Simulation summary

HSE06 run on orthorhombic zinc telluride ZnTe (Cmcm) finished: calculated E_gap = 0.00 eV [experiment: ZnTe (F-43m): band gap 2.26 eV]
HSE06 run on monoclinic Rb2NaRhI2Br4 (C2/m) finished: calculated E_gap = 2.63 eV
HSE06 run on monoclinic Li2Mn3TeO8 (C2/c) finished: calculated E_gap = 2.01 eV
GW (G0W0 from r2SCAN) run on trigonal barium magnesium phosphide BaMg2P2 (P-3m1) finished: calculated E_gap = 2.15 eV
PBEsol+DMFT run on orthorhombic cobalt platinum nickel silicide CoPtNiSi3 (Pmm2), -3.6% uniaxial strain along [100], other dimensions held finished: calculated E_gap = 0.00 eV
HSE06@PBE run on monoclinic Sr2SiCN4 (C2/m), -2.4% biaxial strain in the (001) plane, other dimensions held finished: calculated E_gap = 2.71 eV
HSE06 run on rhombohedral Sr2SeBr2 (R-3m) finished: calculated E_gap = 4.39 eV
HSE12 run on cubic intermetallic Rh2NiSn (Fm-3m) finished: calculated E_gap = 0.00 eV
r2SCAN+rVV10 run on NaSrSmCl6 (P-31c) (remark: 4f levels left out) finished: calculated E_gap = 5.50 eV
r²SCAN run on 6H-perovskite Ba3DyRu2O9 (remark: 4f levels left out) finished: calculated E_gap = 0.70 eV
HSE06 run on triclinic RbAu(SeO4)2 (P-1) finished: calculated E_gap = 3.63 eV
r²SCAN run on trigonal intermetallic Ba2Pd4InSn (P-3m1) finished: calculated E_gap = 0.00 eV
HSE06 run on trigonal S (P3121) finished: calculated E_gap = 2.94 eV [experiment: S (native sulfur, Fddd): band gap 2.6 eV (approximate)]
PBEsol run on ilmenite-type ZnSnO3 (R-3) finished: calculated E_gap = 1.48 eV [experiment: band gap 3.7 eV (powder, optical absorption)]
LDA run on VOF2 (Imm2), spins up-up-down-down (remark: doubtful: the gap is so narrow that the bands may be crossed or inverted) finished: calculated E_gap = 0.10 eV
GW (G0W0 from r2SCAN) run on trigonal strontium calcium arsenide SrCa2As2 (P-3m1) finished: calculated E_gap = 2.67 eV
HSE06 run on PbLu2Se4 (Pnma) finished: calculated E_gap = 2.35 eV
HSE06 run on BaAuSb (P63/mmc) finished: calculated E_gap = 0.00 eV
HSE06 run on rhombohedral calcium magnesium sulfide CaMgS2 (R-3m) finished: calculated E_gap = 3.74 eV
LDA run on trigonal MgZn3Se2Te2 (P3m1) finished: calculated E_gap = 0.55 eV
r²SCAN run on tetragonal lanthanum nickel gallium antimonide La2Ni4GaSb3 (P-4m2) finished: calculated E_gap = 0.00 eV
HSE06 run on orthorhombic GeO2 (Fdd2) finished: calculated E_gap = 5.46 eV [experiment: GeO2 (rutile, P42/mnm): band gap 4.68 eV]
HISS run on monoclinic indium aluminum gallium phosphide In3Al2GaP6 (C2/m) finished: calculated E_gap = 0.00 eV
DD-r2SCANH with spin-orbit coupling run on trigonal bismuth aluminum tungsten oxide BiAlWO6 (P31c) finished: calculated E_gap = 3.56 eV